Calculated properties

At the DFT-PBEsol level, cubic intermetallic AuCuIn in F-43m, #216 shows a mean density of states in a window of roughly ±0.2 eV centred on E<sub>F</sub> of 0.395 states/eV per atom, a mean Fermi velocity ⟨v<sub>F</sub>⟩ of 10.96 10⁵ m/s, a C<sub>11</sub> of 95.91 GPa, a C<sub>12</sub> of 100.0 GPa and a C<sub>44</sub> of -2.68 GPa.

According to r²SCAN+rVV10, hexagonal ZrBrCl in P6<sub>3</sub>mc, #186 has a mass density of 4.94 g cm⁻³, an energy relative to competing phases of 10 meV atom⁻¹ and an E<sub>coh</sub> of 4.69 eV per atom.

At the DFT-r2SCAN level, orthorhombic intermetallic MoFeAl<sub>4</sub> in F222, #22 shows a theoretical band gap E<sub>g</sub> of 0.0 eV.

According to DFT-PBEsol, B substituting for C (next to 6 Zr) in Zr3NbC4 in R-3m (1 in 16) has a mean density of states in a window of roughly ±0.4 eV centred on E<sub>F</sub> of 0.256 states/eV per atom.

According to r²SCAN+rVV10, Ga2SnSiS6 in P1 has a formation enthalpy of -0.7 eV per atom.

According to DFT (LDA), rhombohedral ordered Mg<sub>0.5</sub>Zn<sub>0.5</sub>O in R-3m, #166 (biaxial ε<sub>∥</sub> = +1.5%, (0001) plane) has an energy relative to the unstrained structure of 4.593 meV atom⁻¹ and a mean in-plane stress (negative in compression) of 5.510 GPa.

According to DFT-PBE, tetragonal cesium thallium titanium oxide (CsTlTiO<sub>4</sub>) in I-4, #82 has a mass density of 4.62 g cm⁻³, an energy relative to competing phases of 69 meV atom⁻¹ and an E<sub>coh</sub> of 4.80 eV per atom.

At the DFT (LDA) level, Al4B4N4AsP3 in P-6m2 (remark: doubtful: it includes the strain energy of another functional's geometry) shows a formation enthalpy of -0.5 eV per atom.

According to DFT-PBEsol, plattnerite (lead dioxide) (under 1.5 GPa) has a volume of 14 A^3/atom. Experimentally, PbO2 (P42/mnm) at ambient pressure has a volume of 13.87 Å³/atom (diffraction).

According to r²SCAN+rVV10, tetragonal potassium cadmium indium arsenide (KCdInAs<sub>2</sub>) in I-4m2, #119 has a mass density of 5.06 g cm⁻³, an energy relative to competing phases of 56 meV atom⁻¹ and an E<sub>coh</sub> of 2.63 eV per atom.

According to DFT-r2SCAN, tetragonal intermetallic SrAu<sub>2</sub>Be<sub>2</sub> in I4/mmm, #139 has a mass density of 8.69 g cm⁻³, an E<sub>coh</sub> of 3.53 eV per atom and a density of states at the Fermi level of 0.43 per eV per atom.

According to DFT-r2SCAN, trigonal nickel hafnium selenide (NiHfSe<sub>2</sub>) in P3m1, #156 has a formation enthalpy of -1.0 eV per atom.

According to r²SCAN+rVV10, orthorhombic rubidium gadolinium copper sulfide (RbGd<sub>2</sub>CuS<sub>4</sub>) in Cmcm, #63 has a mass density of 5.21 g cm⁻³, an energy relative to competing phases of -27 meV atom⁻¹ and an E<sub>coh</sub> of 5.14 eV per atom.

At the DFT-r2SCAN level, YbUTa3Ge4 in P21 (no spin) shows a mass density of 12.51 g cm⁻³, an E<sub>coh</sub> of 5.67 eV per atom and a density of states at the Fermi level of 1.077 per eV per atom.

According to r²SCAN+rVV10, NaGdSe2 in R-3m has a mass density of 5.47 g cm⁻³, an energy relative to competing phases of -131 meV atom⁻¹ and an E<sub>coh</sub> of 4.66 eV per atom.

According to DFT-r2SCAN, monoclinic phosphorus oxynitride (PON) in C2, #5 has a total magnetic moment per atom of 0.0 μB/atom.